Q: What does r2SCAN give for IrInGe [Pnma]?
A: The hull distance is 56 meV atom⁻¹, the E_coh is 4.71 eV/atom, the DOS at the Fermi level is 0.42 per eV per atom, the unrenormalized Sommerfeld coefficient γ_0 is 2.97 mJ/(mol K²), the density ρ is 12.06 g cm⁻³ and the ΔE_f with SOC is -0.228 eV/atom.

Q: What does r2SCAN, quasi-harmonic to first order, at constant pressure, with the electrons' part, if any give for lanthanum hafnate pyrochlore (La2Hf2O7)?
A: The r2SCAN isobaric heat capacity at 300 K is 227 J/(mol K).
Measurements on La2Hf2O7 (Fd-3m) find a heat capacity of 229.4 J/(mol K) (298.15 K, adiabatic calorimetry).

Q: What does PBEsol+DMFT give for PrFe2Si2 [I4/mmm]?
A: The Sommerfeld coefficient γ is 10.315 mJ/(mol K²).

Task: estimate the PET-OMAD-S (machine-learned potential) result for InGa3N4 [P-43m].
Answer: mean linear thermal expansivity at 300 K 4.348 10⁻⁶/K, Grüneisen γ(300 K) 0.872, heat capacity at constant pressure (300 K) 147.92 J/(mol K) and entropy S at T = 298.15 K 147.36 J/(mol K)

Task: estimate the r2SCAN+rVV10 result for Y2FeC [Immm].
Answer: hull distance 55 meV atom⁻¹, E_coh 5.60 eV/atom, DOS at the Fermi level 0.45 per eV per atom, unrenormalized Sommerfeld coefficient γ_0 4.24 mJ/(mol K²) and density ρ 4.83 g cm⁻³

Q: What does r2SCAN give for BaCa2LaPd [P4/mmm]?
A: The hull distance is 38 meV atom⁻¹, the E_coh is 3.15 eV/atom, the DOS at the Fermi level is 0.68 per eV per atom, the unrenormalized Sommerfeld coefficient γ_0 is 8.05 mJ/(mol K²) and the density ρ is 3.88 g cm⁻³.

Q: What does PBEsol+DMFT give for LaPdIn2 [Cmcm]?
A: The Sommerfeld coefficient γ is 7.256 mJ/(mol K²).

Task: estimate the PBEsol+DMFT result for NbNi3 [Pmmn].
Answer: Sommerfeld coefficient γ 7.720 mJ/(mol K²)

Task: estimate the PBEsol+DMFT result for Sc2TaCo3 [P4/mmm].
Answer: Sommerfeld coefficient γ 24.804 mJ/(mol K²)

Task: estimate the r2SCAN result for Ba2YIrO6 [Fm-3m].
Answer: C_v(50 K) 49 J/(mol K), C_v(100 K) 108 J/(mol K), C_v(200 K) 176 J/(mol K), C_v(298 K) 207 J/(mol K), C_v(600 K) 237 J/(mol K) and C_v(1000 K) 245 J/(mol K)

Q: What does r2SCAN give for SrNiIn5 [P4/mmm]?
A: The hull distance is 63 meV atom⁻¹, the E_coh is 2.94 eV/atom, the DOS at the Fermi level is 0.40 per eV per atom, the unrenormalized Sommerfeld coefficient γ_0 is 6.58 mJ/(mol K²) and the density ρ is 7.14 g cm⁻³.

Q: What does r2SCAN give for HfTe [I4_1md]?
A: The hull distance is 66 meV atom⁻¹, the E_coh is 5.06 eV/atom, the DOS at the Fermi level is 0.05 per eV per atom, the unrenormalized Sommerfeld coefficient γ_0 is 0.24 mJ/(mol K²), the density ρ is 10.82 g cm⁻³ and the ΔE_f with SOC is -0.734 eV/atom.

Task: estimate the PBEsol+DMFT result for TiW6Al [P4/mmm].
Answer: Sommerfeld coefficient γ 14.256 mJ/(mol K²)

Q: What does r2SCAN give for ScIr2B2 [I4/mmm]?
A: The hull distance is 47 meV atom⁻¹, the E_coh is 6.90 eV/atom, the DOS at the Fermi level is 0.34 per eV per atom, the unrenormalized Sommerfeld coefficient γ_0 is 4.00 mJ/(mol K²), the density ρ is 12.17 g cm⁻³ and the ΔE_f with SOC is -0.754 eV/atom.

Q: What does r2SCAN give for BaZr2O5 [C2/m]?
A: The C_v(50 K) is 33.6 J/(mol K), the C_v(100 K) is 76.0 J/(mol K), the C_v(200 K) is 132.8 J/(mol K), the C_v(298 K) is 160.0 J/(mol K), the C_v(600 K) is 187.2 J/(mol K) and the C_v(1000 K) is 195.2 J/(mol K).

Q: What does PBEsol+DMFT give for SmCo3B [Pm-3m] (on the lattice of SmRh3B)?
A: The Sommerfeld coefficient γ is 33.900 mJ/(mol K²).

Task: estimate the PBEsol+DMFT result for Ba3Co [Cmmm].
Answer: Sommerfeld coefficient γ 17.800 mJ/(mol K²)

Q: What does self-consistent phonons (a learned potential corrected by r2SCAN+rVV10, on DFT's structure as the potential relaxed it when warm) give for Sr2CdBiAs [Cmc2_1]?
A: The lattice vibrational entropy at T = 300 K (SCPH, ML force field corrected to r2SCAN) is 227.0 J/(mol K), the F_vib(300 K, SCPH, r2SCAN-corrected MLIP) is -62.0 meV atom⁻¹, the mean atomic volume at 300 K by SCPH with an r²SCAN-corrected machine-learned force field is 31.63 Å^3/atom and the anharmonicity measure σ at 300 K from SCPH with an r2SCAN+rVV10-corrected potential is 0.24.

Task: estimate the r2SCAN result for MgCuAs [P4/nmm].
Answer: vibrational entropy S_vib at T = 50 K 12.0 J/(mol K), vibrational entropy S_vib at T = 100 K 37.5 J/(mol K), vibrational entropy S_vib at T = 200 K 78.6 J/(mol K), vibrational entropy S_vib at T = 298 K 105.9 J/(mol K), vibrational entropy S_vib at T = 600 K 156.9 J/(mol K) and vibrational entropy S_vib at T = 1000 K 194.7 J/(mol K)

Q: What does r2SCAN give for Fe56B16Ta16Si12 metallic glass (remark: a learned potential made the glass)?
A: The lattice vibrational entropy at 300 K is 3.18 k_B per atom and the E_ZPE is 47.2 meV atom⁻¹.

Task: estimate the r2SCAN+rVV10, harmonic result for Sr4BiNTe [I4mm].
Answer: upper bound over lower bound of the lowest forbidden phonon frequency range (DFT-r2SCAN, 1 if there is none) 1.33, DFT-r2SCAN zero point energy 24.8 meV atom⁻¹ and phonon entropy at 298 K calculated with r2SCAN 292.6 J/(mol K)

Task: estimate the r2SCAN+rVV10 result for Ba2ZnScSe5 [Cmc2_1].
Answer: hull distance 84 meV atom⁻¹, E_coh 4.40 eV/atom, DOS at the Fermi level 0.52 per eV per atom, unrenormalized Sommerfeld coefficient γ_0 11.07 mJ/(mol K²) and density ρ 5.23 g cm⁻³

Q: What does r2SCAN+rVV10 give for a-Te46Se39Ge15 (remark: a learned potential made the glass)?
A: The lattice vibrational entropy at 300 K is 5.54 k_B per atom and the E_ZPE is 22.3 meV atom⁻¹.

Q: What does r2SCAN give for BaBiO(BO3) [Pnma]?
A: The density at 300 K is 6.35 g cm⁻³, the static-lattice bulk modulus is 51 GPa, the B(0 K) is 49 GPa, the B(300 K) is 46 GPa, the heat capacity at constant pressure (T = 300 K) is 130.2 J/(mol K) and the mass-specific heat capacity at 300 K is 0.309 kJ/(kg K).